Within DFT-PBEsol, wurtzite ZnS (P63mc) is found to have a bulk modulus of 78 GPa. In experiments on it, the bulk modulus is 80 GPa (energy-dispersive x-ray diffraction in a diamond anvil cell). Within r2SCAN+rVV10, HgThTe (P4/nmm) is found to have a bulk modulus of 79 GPa. Pb2ZnSTe2 (P-3m1, No. 164) was studied in DFT-PBEsol, where its bulk modulus equals 55 GPa. Within GFN1-xTB (tight binding), gallium nitride is found to have a bulk modulus of 98 GPa. As measured, GaN (P63mc) has a bulk modulus of 188 GPa (hexagonal). Within r2SCAN+rVV10, Pb2PdF6 (Cmce, No. 64) is found to have a bulk modulus of 79 GPa. Within DFT (LDA), calcium oxide is found to have a bulk modulus of 129 GPa. Experiment gives it a bulk modulus of 117 GPa. Zr2SiB2 (P-6m2, No. 187) was studied in DFT-PBE, where its bulk modulus equals 170 GPa. B1 cesium bromide was studied in DFT-PBEsol, where its bulk modulus equals 13 GPa. Experiment gives CsBr (cubic, Pm-3m) a bulk modulus of 16 GPa (293 K, polycrystal average from single-crystal data).